Calculated properties

| Formula | Space group | Case | Method | Result | experiment |
|---|---|---|---|---|---|
| iridium | - | at p = 5 GPa | DFT-PBEsol | density of states within about 0.2 eV of the Fermi level 0.875 states/eV per atom; mean Fermi velocity 8.166 10⁵ m/s; Drude plasma energy (mean over directions) 10.87 eV; resistivity times mean free path, ρλ (mean over directions) 3.644 10⁻¹⁶ Ω m² | Ir (Fm-3m): product of resistivity and mean free path 3.8 10⁻¹⁶ Ω m² (film, 295 K, by Fuchs' model, Fuchs-Sondheimer fit of resistivity against thickness) |
| rock-salt niobium carbide | - | uniaxial strain ε = +1.5% along [001] | DFT (LDA) | density of states within about 0.2 eV of the Fermi level 0.361 states/eV per atom; mean Fermi velocity 8.150 10⁵ m/s; Drude plasma energy (mean over directions) 7.569 eV; Drude plasma energy (in the basal plane) 7.606 eV; Drude plasma energy (along c) 7.495 eV; resistivity times mean free path, ρλ (mean over directions) 7.065 10⁻¹⁶ Ω m² | - |
| ScNi2Sn | Fm-3m, no. 225 | in the ScPd2Sn lattice | DFT (LDA) | density of states within about 0.2 eV of the Fermi level 0.706 states/eV per atom; mean Fermi velocity 3.743 10⁵ m/s; largest spin moment on one atom 0.000 μB | - |
| TaNbSi | P3m1, no. 156 | - | DFT-PBE | density of states within about 0.2 eV of the Fermi level 0.494 states/eV per atom; mean Fermi velocity 4.966 10⁵ m/s | - |
| D022 titanium trialuminide | I4/mmm, no. 139 | - | DFT-PBEsol | density of states within about 0.2 eV of the Fermi level 0.432 states/eV per atom; mean Fermi velocity 4.682 10⁵ m/s; Drude plasma energy (mean over directions) 4.234 eV; Drude plasma energy (in the basal plane) 4.365 eV; Drude plasma energy (along c) 3.960 eV; resistivity times mean free path, ρλ (mean over directions) 14.45 10⁻¹⁶ Ω m² | - |
| C15 LaPt2 | - | - | DFT-PBEsol | density of states within about 0.2 eV of the Fermi level 0.404 states/eV per atom; shear modulus (Hill average) 72.70 GPa; Young's modulus (Hill average) 190.2 GPa; elastic constant C11 240.6 GPa; elastic constant C12 128.2 GPa; elastic constant C44 86.36 GPa | - |
| TaGaN2 | P3m1, no. 156 | - | DFT-PBE | density of states within about 0.2 eV of the Fermi level 0.438 states/eV per atom; mean Fermi velocity 3.849 10⁵ m/s | - |
| rock-salt HfC | Fm-3m | at 8 GPa | DFT-PBE | density of states within about 0.2 eV of the Fermi level 0.140 states/eV per atom | - |
| molybdenum | - | - | DFT-PBEsol | density of states within about 0.2 eV of the Fermi level 0.621 states/eV per atom; mean Fermi velocity 7.984 10⁵ m/s; Drude plasma energy (mean over directions) 8.844 eV; resistivity times mean free path, ρλ (mean over directions) 5.858 10⁻¹⁶ Ω m² | plasma energy 7.5 eV; Mo (Im-3m): product of resistivity and mean free path 6.2 10⁻¹⁶ Ω m² (film, 295 K, by Fuchs' model, Fuchs-Sondheimer fit of resistivity against thickness) |
| 2H-silver | - | +1% equibiaxial strain in (0001), other strain components zero | DFT-r2SCAN | density of states within about 0.2 eV of the Fermi level 0.278 states/eV per atom; mean Fermi velocity 13.78 10⁵ m/s; Drude plasma energy (mean over directions) 9.145 eV; Drude plasma energy (in the basal plane) 9.121 eV; Drude plasma energy (along c) 9.192 eV; resistivity times mean free path, ρλ (mean over directions) 8.572 10⁻¹⁶ Ω m² | unstrained Ag (Fm-3m): plasma energy 8.88 eV (Drude fit to reflectance), plasma energy 9.2 eV (optical constants) |
| In2GeS | R3m | - | DFT (LDA) | density of states within about 0.2 eV of the Fermi level 0.212 states/eV per atom; mean Fermi velocity 3.935 10⁵ m/s | - |
| TaSSe | - | sheet, two layers, parallel, Se over S | DFT-r2SCAN | density of states within about 0.2 eV of the Fermi level 0.769 states/eV per atom | - |